As measured, Si3Bi4O12 (I-43d, 76 atoms per cell, diffraction) is found to have a conventional cell volume of 1093 Å³. Nb2CoP6O21 (P21/c, Z = 2, diffraction) was studied experimentally, and its conventional cell volume equals 784.4 Å³. As measured, C10H7NO4 (P-1, Z = 2, 296 K, diffraction) is found to have a conventional cell volume of 432.7 Å³. Ca4Be2Al2Si9H2O28 (Cmcm, Z = 4, diffraction) was studied experimentally, and its conventional cell volume equals 2251 Å³.